Calculated properties

CsYHgF6 in P312, no. 149
functional: DFT (PBEsol)
static dielectric constant κ: 7.4

rhombohedral bismuth ferrite
functional: r2SCANh
average volume per atom: 12.4 Å³ per atom
observed: volume = 12.36 Å³/atom (296 K, diffraction)

Ca3Hf2ZrN6 in C2/m, no. 12, 600 K
functional: r2SCAN meta-GGA
κ_ph: 4.6 W/m-K
lattice thermal conductivity without isotope scattering: 4.6 W/m-K
lattice thermal conductivity of a polycrystal with 100 nm grains: 3.5 W/m-K
thermal diffusivity due to phonons: 1.5 mm²/s
volumetric heat capacity at constant volume: 2.97 MJ/(m³ K)
heat-capacity-weighted anharmonic linewidth-to-frequency ratio in percent: 5.2

Zn2PN3 in Cmc21
functional: r2SCAN meta-GGA
formation energy from the elements: -0.55 eV/atom

GeSiC2 in P-6m2, no. 187, at 4.5 GPa
functional: r2SCAN+D3(BJ)
average volume per atom: 13.4 Å³ per atom

BiAtCl4 in C2/c, no. 15
functional: r2SCAN+rVV10
formation energy from the elements: -0.85 eV/atom

GeAsS in Pnna, no. 52, self-trapped hole polaron
functional: r2SCAN+rVV10
remark: no self-trapped carrier was found
polaron self-trapping energy: 0.00 eV

Li2YAcTe4 in P2/m, no. 10
functional: r2SCAN+rVV10
mean Bader effective charge Q_B of Li: 0.91 e
mean Bader effective charge Q_B of Y: 1.88 e
mean Bader effective charge Q_B of Ac: 1.88 e
mean Bader effective charge Q_B of Te: -1.39 e

Mg3FeCl8 in C2/m, no. 12
functional: r2SCAN+U+rVV10
formation energy from the elements: -1.92 eV/atom

Co3Al4 in I4/mmm, no. 139
functional: r2SCAN meta-GGA
average volume per atom: 12.6 Å³ per atom

BaCaCu2P2 in P-3m1, no. 164
functional: r2SCAN meta-GGA
interband imaginary permittivity ε″ at 3 eV: 13
interband imaginary permittivity ε″ at 5 eV: 6.4

half-Heusler ErPtBi, (100) surface plane, a half layer of Pt termination above ErBi
functional: r2SCAN meta-GGA
direction-averaged surface stress (tensile positive): 0.3 N/m